Calculated properties

antifluorite sodium selenide / DFT-PBE / cell volume per atom: 26.9 Å³/atom; vs experimental value: volume = 26.31 Å³/atom (diffraction)
ThScSb in I4/mmm / DFT-r2SCAN / theoretical density: 8.03 g/cm³ / energy above the convex hull of competing phases: -5 meV atom⁻¹ / E<sub>coh</sub>: 4.99 eV per atom / DOS at E<sub>F</sub>: 0.79 per eV per atom
SrCd<sub>2</sub>O<sub>3</sub> in R3m / DFT-r2SCAN / theoretical Kane energy parameter of the lowest vertical band-to-band transition: 0.52 eV / theoretical energy of the absorption threshold above the fundamental gap: 0.34 eV
BiCl3 in Cmc21 / r2SCAN+D4 / ΔH<sub>f</sub>: -1.21 eV per atom; vs experimental value: BiCl3 (phase not stated): formation enthalpy = -379.1 kJ/mol (298 K)
Ba<sub>2</sub>MnRhO<sub>6</sub> in Fm-3m / r2SCAN+U / net magnetic moment μ: 0.58 μB per atom
Rb<sub>3</sub>U<sub>4</sub>O<sub>12</sub> in P4mm / r2SCAN+U / net magnetic moment μ: 0.00 μB per atom
ScAuSi in P-6m2 / DFT-r2SCAN / ΔH<sub>f</sub>: -0.81 eV per atom
CaAgAl in Pnma / DFT-r2SCAN / ΔH<sub>f</sub>: -0.34 eV per atom
Hg<sub>3</sub>B<sub>2</sub>O<sub>6</sub> in R-3c, 2D form, 2 layers / PBE+D3(BJ) / cleavage energy: 0.47 J/m^2
Y<sub>2</sub>O<sub>2</sub>(C<sub>2</sub>O<sub>4</sub>) in C2/m / DFT-r2SCAN / theoretical E<sub>gap</sub>: 3.07 eV
Na<sub>2</sub>Hg<sub>3</sub>F<sub>12</sub> in P-1 / DFT-r2SCAN / cell volume per atom: 15.0 Å³/atom
Y<sub>2</sub>Pt<sub>3</sub>Zn<sub>14</sub> in R-3m / DFT-r2SCAN / theoretical density: 9.26 g/cm³ / E<sub>coh</sub>: 2.90 eV per atom / DOS at E<sub>F</sub>: 0.36 per eV per atom
K<sub>2</sub>Mn<sub>3</sub>FeAs<sub>4</sub> in P4<sub>2</sub>/mcm / DFT-r2SCAN / theoretical density: 4.35 g/cm³ / energy above the convex hull of competing phases: 1 meV atom⁻¹ / E<sub>coh</sub>: 3.32 eV per atom / DOS at E<sub>F</sub>: 0.45 per eV per atom
VMoF<sub>6</sub> in R3 / r2SCAN+U / net magnetic moment μ: 0.00 μB per atom
2H-WTe2 in P63/mmc, sheet, 4 layers / DFT (LDA) / cleavage energy: 0.36 J/m^2
w-BN in P63mc / revPBE+D3(BJ) / m<sub>e</sub>*: 0.42 m₀
PdF<sub>4</sub> (palladium tetrafluoride) in Fdd2 / DFT-r2SCAN / net magnetic moment μ: 0.00 μB per atom
rock-salt SrS in Fm-3m / LAK / theoretical lowest direct bandgap: 3.611 eV; vs experimental value: smallest direct gap = 4.83 eV (NaCl structure, 2 K, at X)
Rb2Ni3S4 in Fmmm / evGW0 from r2SCAN / lowest direct quasiparticle bandgap at the evGW₀ level: 1.96 eV
Cs<sub>4</sub>PdGa<sub>5</sub> in I4mm / r2SCAN, from the optical spectrum / plasma frequency of the conduction electrons: 2.37 eV
BaIn<sub>4</sub>Si<sub>3</sub> in P4/mmm, neutral V<sub>Si</sub> (5-fold site), 32-atom cell, from the pure elements / PET-MAD-S 1.6 (machine-learned potential) (remark: doubtful: it relaxed to a cell whose proportions differ from the given one's by over 8%) / defect formation enthalpy ΔH<sub>f</sub>: -0.47 eV
Hf<sub>2</sub>Au in I4/mmm / DFT-PBEsol / second-order elastic constant C<sub>13</sub>: 125.0 GPa / second-order elastic constant C<sub>33</sub>: 190.2 GPa / second-order elastic constant C<sub>44</sub>: 83.35 GPa / Poisson's ratio (Voigt–Reuss–Hill average): 0.317 / speed of sound (longitudinal, polycrystalline): 3.848 km/s / transverse elastic wave velocity in the polycrystal: 1.992 km/s
ScAlSe3 in R3m / rev-vdW-DF2 / theoretical density: 4.22 g/cm³ / energy above the convex hull of competing phases: 21 meV atom⁻¹
3C-silicon carbide, -2% uniaxial strain along [001] / TPSS / theoretical lowest direct bandgap: 4.596 eV; vs experimental value: unstrained SiC (cubic, F-43m): smallest direct gap = 6.0 eV (300 K)
CsBi2ClF6 in P-3m1 / r2SCAN+rVV10 / theoretical density: 6.57 g/cm³ / energy above the convex hull of competing phases: 48 meV atom⁻¹ / E<sub>coh</sub>: 3.81 eV per atom
IrRhAl<sub>2</sub> in P4/mmm / DFT-PBE / Voigt–Reuss–Hill shear modulus: 95.87 GPa / VRH Young's modulus: 250.1 GPa / maximum zone-centre phonon frequency ω<sub>max</sub> of the modelled cell: 335.7 cm-1 / Poisson's ratio (Voigt–Reuss–Hill average): 0.304 / speed of sound (longitudinal, polycrystalline): 5.663 km/s / transverse elastic wave velocity in the polycrystal: 3.002 km/s
ε-TiH2 in I4/mmm / DFT-r2SCAN / out-of-plane (c-axis) ρλ product: 14.70 10⁻¹⁶ Ω m² / energy difference ΔE with respect to the fluorite structure: -4.01 meV atom⁻¹
YbCd2Sn in P4/mmm / DFT-r2SCAN / electron-phonon resistivity at 300 K: 14.7 uOhm cm
GaN, doped with 10^16.5 cm⁻³ Mg, grown at 1400 °C with anion share 1 and 10^0 bar of hydrogen, annealed at 800 °C / VASP (PBEsol with hybrid band edges) (remark: hydrogen from H2 or its compound with the anion, whichever gives it the lower chemical potential) / acceptor level E<sub>A</sub>: 0.529 eV
(HF)<sub>2</sub>(HCl)(NH<sub>2</sub>F) as modeled / counterpoise-corrected MP2/CBS with CCSD(T) correction for pairs / three-body and higher-order share of the interaction energy: 31.6 % / minimum energy to detach one molecule from the cluster: 40.6 kJ mol⁻¹
InGa<sub>3</sub>Al<sub>2</sub>N<sub>6</sub> in Cm / SevenNet-0 (machine-learned potential) / ΔH<sub>f</sub>: -0.70 eV per atom
MoPt in Pmma / DFT-PBE / cell volume per atom: 15.4 Å³/atom